Computed values

Within r2SCAN, PtCuAuIn (I-4m2) is found to have a DOS(E$_F$) of 0.28 per eV per atom.
Within r2SCAN, Nd$_5$Sb$_3$ (P6$_3$/mcm) is found to have an electron-phonon coupling parameter λ$_{ep}$ of 0.43, a relative contribution of the three lowest phonon branches to λ of 7 %, a superconducting transition temperature neglecting 4f magnetic moments of 0.36 K, a superconducting critical temperature T$_c$ in anisotropic theory with 4f magnetism ignored of 0.46 K, a superconducting transition temperature from the McMillan equation without 4f moments of 0.40 K and a superconducting T$_c$^AD with 4f magnetism ignored of 0.41 K.
Cd$_2$Si$_2$AsSb$_3$ (C2) was studied in r2SCAN+rVV10, where its computed electronic band gap equals 0.62 eV.
CaCu5-type SrPt$_5$ (biaxially strained by +2.4% in the (10-10) plane) was studied in HSEsol, where its V/N equals 18.6 Å^3/atom. Measurements on unstrained SrPt5 (P6/mmm) find a volume of 18.35 Å³/atom (diffraction).
Within r2SCAN+rVV10, C$_9$H$_{19}$ClN$_2$O$_2$S$_2$Si (Pc) is found to have an E_above_hull of 190 meV/atom, a cohesive energy (E$_{coh}$) of 4.27 eV atom⁻¹ and a crystallographic density D$_x$ of 1.47 g cm⁻³.
YMoB$_4$ (Pbam) was studied in r2SCAN+rVV10, where its ΔE$_f$ equals -0.69 eV atom⁻¹.
A $\mathrm{Mn_{Nb}}$ center in Nb$_{12}$WO$_{33}$ (C2) was studied in the study of a defect (r2SCAN, along one configuration coordinate), where its defect emission linewidth (FWHM) at T = 300 K equals 0.64 eV and its defect electron-phonon coupling strength (Huang-Rhys S) equals 13.0.
silver indium ditelluride (R3m) was studied in PET-OMAD-S (machine-learned potential), where its V/N equals 33.3 Å^3/atom. In the lab, AgInTe2 (I-42d) shows a volume of 33.02 Å³/atom (diffraction).